The electron affinity of potassium (K) is 0.50 eV. The electron affinity of calcium (Ca) is 0.025 eV.